DFT results

Within r²SCAN+rVV10 with HSE06 band edges, hexagonal CdS(11-20) contacted by orthorhombic Co2Si(100) (remark: this method failed a lab check: a barrier's change between two metals on one substrate) is found to have an electron barrier of 0.117 eV and a hole barrier of 2.07 eV.
Within r²SCAN+rVV10 shifted to the HSE06 gap, C18H32Cl2CoN12O4 in P-1, triclinic is found to have a refractive index at long wavelengths of 1.59, an electronic permittivity of 2.51, a refractive index at 589 nm of 1.60, a birefringence at long wavelengths of 0.030, a birefringence at 589 nm of 0.032 and a Abbe number of 60.
Ta2WCO2 in Amm2, orthorhombic was studied in PBEsol (remark: without LO-TO splitting), where its top optical phonon equals 603 cm-1.
B20 FeGe in P213 was studied in r²SCAN with spin–orbit coupling, where its orbital moments (spins along c, Fe) equals 0.050 μB.
Mg3Ir3Ga2B in P-62m, hexagonal was studied in r²SCAN, where its mean Bader charge (Mg) equals 1.63 e, its mean Bader charge (Ir) equals -1.31 e, its mean Bader charge (Ga) equals -0.49 e and its mean Bader charge (B) equals 0.01 e.
Within r²SCAN, La2Ir4GaP3 in P-4m2, tetragonal is found to have a states at Fermi level with spin-orbit coupling of 0.52 per eV per atom.
A dilute Mg dopant in Cr in Im-3m, cubic was studied in r²SCAN (remark: it replaces Cr), where its heat of solution from its element equals 1.09 eV, its heat of solution at saturation equals 1.09 eV and its change of volume equals 9.1 Å³ per solute atom.
Cs2RbCeCl6 in Fm-3m, cubic was studied in r²SCAN+U, where its energy above hull equals 45 meV/atom and its density equals 2.94 g/cm³.
When LaCo2 (Fd-3m) is measured, a = 7.449 Å. Within PBEsol, LaCo2 in Fd-3m, cubic (ferromagnetic configuration) is found to have a lattice constant a of 7.129 Å, a density of 9.415 g/cm³ and a mean distance to the nearest neighbour of 2.665 Å.
Within r²SCAN, HfZrNiS4 in Cm, monoclinic (ε_biax = -1% in the (001) plane) is found to have a calculated band gap of 0.18 eV.
Within r²SCAN, ZrTaSi2As2 in P4mm, tetragonal is found to have an interband ε2 (0.5 eV) of 28, an interband ε2 (0.75 eV) of 20, an interband ε2 (1 eV) of 16, an interband ε2 (1.25 eV) of 17, an interband ε2 (1.5 eV) of 14 and an interband ε2 (2 eV) of 13.
Within HSE06, Fe2AlO4 in P4122, tetragonal is found to have a calculated band gap of 1.30 eV.
Within r²SCAN, Pd6Cu5Ga in Cmmm, orthorhombic is found to have a permittivity at 633 nm (ε1) of -9.8 and a permittivity at 633 nm (ε2) of 20.
Within r²SCAN, HfTiTl2 in I4/mmm is found to have a bulk modulus of 95 GPa.
Within mBJ, InAlSb2 in R3m, rhombohedral (ε_biax = +2% in the (0001) plane) is found to have a mean electron mass of 0.07 m_e.
Within HSE06 with spin–orbit coupling, holes in the valence band of Y(CN2)F in P21/m, monoclinic is found to have a Seebeck coefficient at 600 K (doping 1e+18 per cm³) of 661 μV/K, a Seebeck coefficient at 600 K (doping 1e+19 per cm³) of 463 μV/K, a Seebeck coefficient at 600 K (doping 1e+20 per cm³) of 271 μV/K and a Seebeck coefficient at 600 K (doping 1e+21 per cm³) of 128 μV/K.
In the lab, FePt (P4/mmm) shows a net moment of 1.7 μB/atom. Within PBEsol, L10 FePt in P4/mmm, tetragonal is found to have a net moment of 1.60 μB/atom.
Within r²SCAN+rVV10, La8Ge3Te4S in R-3m is found to have a volume of 31.7 Å³/atom.
Within HSE06, the As–C complex (As_Si–C_O) in low quartz (SiO2) (remark: As_Si–C_O(+4) may not be converged; As_Si–C_O can rearrange into a lower defect; the host may rearrange around As_Si–C_O(+4); shallow levels aren't counted) is found to have a highest stable charge of 4 e.
ScAu2Zn2 in I4/mmm, tetragonal was studied in r²SCAN, where its absorption of a small sphere in water (400 to 700 nm) equals 20 μm²/μm³ and its absorption of a small sphere in water (700 to 1350 nm) equals 4.7 μm²/μm³.
Within r²SCAN, K4Nb2O7 in C2/m is found to have a hole mass (along b) of 4.5 m_e, a hole mass (at 4° from the normal to the bc plane) of 5.5 m_e and a hole mass (at 4° from c) of 6.6 m_e.
Measurements on WC (P-6m2) find a linear thermal expansion coefficient of 5.2 10⁻⁶/K (hexagonal, in the basal plane, 273 to 2673 K) and a linear thermal expansion coefficient of 4.9 10⁻⁶/K (along c). alpha-WC was studied in r²SCAN, where its thermal expansion at 300 K (a) equals 3.7 ppm/K, its thermal expansion at 300 K (b) equals 3.7 ppm/K and its thermal expansion at 300 K (c) equals 3.4 ppm/K.
ThScAu2InSn in P-4m2, tetragonal was studied in r²SCAN, at 300 K with vibrations, where its volume at 300 K with vibrations by r2SCAN equals 25.34 Å³ per atom.
Within r²SCAN, NbFeSb in F-43m, cubic is found to have a rms displacement along one axis at 0 K (Nb) of 0.033 Å, a rms displacement along one axis at 0 K (Fe) of 0.036 Å and a rms displacement along one axis at 0 K (Sb) of 0.031 Å.
BeTe in Fm-3m, cubic was studied in OFR2, where its energy of formation equals 0.06 eV/atom.
Within r²SCAN, Y6Al2SiS14 in P3, trigonal is found to have an energy of formation of -1.95 eV/atom.
Within optPBE-vdW, TiIrCoAl in F-43m is found to have a bulk modulus of 197 GPa.
Y3Hf3Rh9Si2 in P-62m, hexagonal was studied in r²SCAN, where its width of hyperbolic range equals 0.00 eV and its mean interband ε2 from 800 to 2500 nm equals 37.
Within r²SCAN, Zr5Al in Cmmm, orthorhombic is found to have a colour CIELAB (L*) of 81, a colour CIELAB (a*) of 2, a colour CIELAB (b*) of 2 and a colour CIELAB (C*) of 3.
Sr2MgUO6 in P21/c, monoclinic was studied in r²SCAN, where its energy above hull equals 9 meV/atom, its cohesive energy equals 6.09 eV/atom, its density equals 6.42 g/cm³ and its formation energy with spin-orbit coupling equals -3.335 eV/atom.
The neutral vacancy (Vac_I) (site 2 of 2) in I in P2/c, monoclinic (supercell size: 32 atoms, reference: pure elements) was studied in PBEsol+D3 (remark: doubtful: it includes the strain energy of another functional's geometry), where its defect formation energy equals 1.42 eV.
the Ga/AlP(110) interface was studied in r²SCAN with HSE06 band edges (remark: this method failed a lab check: a barrier's change between two contacts on one III–V crystal; this method failed a lab check: a barrier's change between two nitrides or other such compounds on Si or Ge), where its electron barrier equals 0.879 eV and its hole barrier equals 1.38 eV.